First-principles data

Tl2Sn2S3 (No. 15) by r²SCAN+rVV10 → bulk over shear modulus 2.18, longitudinal sound speed 2.46 km/s, transverse sound speed 1.31 km/s, mean sound speed 1.46 km/s, Debye temperature 145 K, minimum lattice thermal conductivity 0.31 W/(m K)
LiTiNO (No. 59) by hybrid DFT (HSE06) → calculated smallest direct gap 2.233 eV
P-3m1 La2O2S(01-11)/I-42d CuGaS2(101) interface by r²SCAN+rVV10 → work of separation 0.585 J/m², shortest distance across 1.94 Å, interface dipole -1.17 eV
Li2ZnSe2 (No. 156) by r²SCAN+rVV10 → field gradient Vzz (Zn) -1.49 ×10²¹ V/m², field gradient's asymmetry (Zn) 0.00, quadrupole coupling size (Zn) 4.39 MHz, highest NQR line (Zn) 1.32 MHz
Nb5W4Fe (P4/mmm) by DFT (r2SCAN) → largest spin moment within a sphere 2.10 μB
CoPTe (No. 29), (100) face, thickness t = 8.7 Å by mBEEF (remark: doubtful: it includes the strain energy of another functional's geometry) → surface energy 0.80 J/m2
Cd4OS3 (No. 31), (120) face by r²SCAN+rVV10 → surface semilocal ionisation energy 6.30 eV, surface semilocal electron affinity 5.15 eV
VFe2 (No. 227) by PBEsol+SOC (remark: doubtful) → density of states within about 0.2 eV of the Fermi level 1.288 states/eV per atom, largest spin moment on one atom 0.919 μB, largest orbital moment on one atom, in size 0.019 μB
La3MgAlS7 (No. 173), mobile holes (h⁺) by r²SCAN + spin-orbit coupling → Seebeck coefficient at 300 K (doping 1e+18 per cm³) 534 μV/K, Seebeck coefficient at 300 K (doping 1e+19 per cm³) 340 μV/K, Seebeck coefficient at 300 K (doping 1e+20 per cm³) 170 μV/K, Seebeck coefficient at 300 K (doping 1e+21 per cm³) 62 μV/K
thenardite-type cadmium orthosilicate by optB88-vdW, Reuss's bound, as under hydrostatic pressure → bulk modulus 113 GPa; vs measured: bulk modulus = 119.5 GPa (by diffraction, on a single crystal)
Cu2ZnVS4 (No. 82) by hybrid DFT (HSE06) → largest spin moment on one atom 1.172 μB
MnCr2AsO8 (Cmmm) by r²SCAN+U → colour CIELAB (L*) 53, colour CIELAB (a*) -3, colour CIELAB (b*) -6, colour CIELAB (C*) 7
PdPt7Si2 (No. 139) by DFT (r2SCAN) → reflectance (450 nm) 53 %, reflectance (550 nm) 56 %, reflectance (633 nm) 62 %, reflectance (650 nm) 63 %
MgRhPdSn (F-43m) by DFT (r2SCAN) → unscreened plasma energy of free electrons 6.34 eV, lowest plasmon 16.64 eV, plasmonic quality −ε1/ε2 at 633 nm 0.22, sunlight absorbed by an opaque piece 39 %, daylight through a 10 nm film 46 %, mean interband ε2 from 800 to 2500 nm 10
Li4SiS4 (Cmcm) by r²SCAN+rVV10 → density 1.90 g/cm³, energy above competing phases 30 meV/atom, cohesive energy 3.93 eV/atom; vs measured: Li4SiS4 (orthorhombic, Pnma): density = 1.864 g/cm³ (calculated from X-ray cell)
MgCd5Te6 (No. 21), [010]–[001] shear strain: +3% by hybrid DFT (HSE06) → mean distance to the nearest neighbour 2.820 Å, shortest distance from Cd to its first shell of neighbours 2.833 Å, longest distance from Cd to its first shell of neighbours 2.850 Å
C8H6S2 (No. 14) by rVV10 → volume 11.4 Å³/atom; vs measured: volume = 11.00 Å³/atom (100 K, diffraction)
Bi2MnTiO6 (No. 6) by r²SCAN+U → field gradient Vzz (Mn) -4.25 ×10²¹ V/m², field gradient's asymmetry (Mn) 0.67, quadrupole coupling size (Mn) 33.9 MHz, highest NQR line (Mn) 9.49 MHz, field gradient Vzz (Ti) -0.78 ×10²¹ V/m², field gradient's asymmetry (Ti) 0.89
CrZrSnO6 (P42nm), at 600 K by r²SCAN+U → median free path (heat carriers) 11 nm, median speed (heat carriers) 3.5 km/s, median lifetime (heat carriers) 2.6 ps
fluorite-type CoSi2 (Fm-3m), +4.5% shear strain between [110] and [001] by HSE03 → lowest optical phonon at the zone centre (negative if imaginary) 325.0 cm⁻¹
ordered Ta1.5Nb0.5O5 (No. 1) by optB86b-vdW → calculated widest gap near the Fermi level 3.007 eV, calculated gap between filled and empty levels 3.007 eV
Rb2KHoF6 (No. 87) by SevenNet-l3i5 (machine-learned potential) → lowest optical phonon at the zone centre (negative if imaginary) -49.19 cm⁻¹
LiEu2 (No. 139) by DFT (r2SCAN) → resistivity times mean free path along worst axis 136 ×10⁻¹⁶ Ω m²
Sr2BiF2 (I4/mmm) by DFT (r2SCAN) → colour CIELAB (L*) 82, colour CIELAB (a*) -13, colour CIELAB (b*) 66, colour CIELAB (C*) 67